Crystal & Space group & System & Theory & Volume [Å³/atom] & measured \\
\hline
AlN & - & pressure: 10 GPa & MEAM (force field) & 10.0 & AlN (P63mc) at ambient pressure: volume = 10.43 Å³/atom (diffraction) \\
Ac2MgSiO6 & #36 & - & r²SCAN & 14.8 & - \\
antifluorite Rb2Te & - & - & r²SCAN & 52.1 & - \\
fluorite-type PbF2 & - & - & r²SCAN & 17.3 & volume = 17.38 Å³/atom (diffraction) \\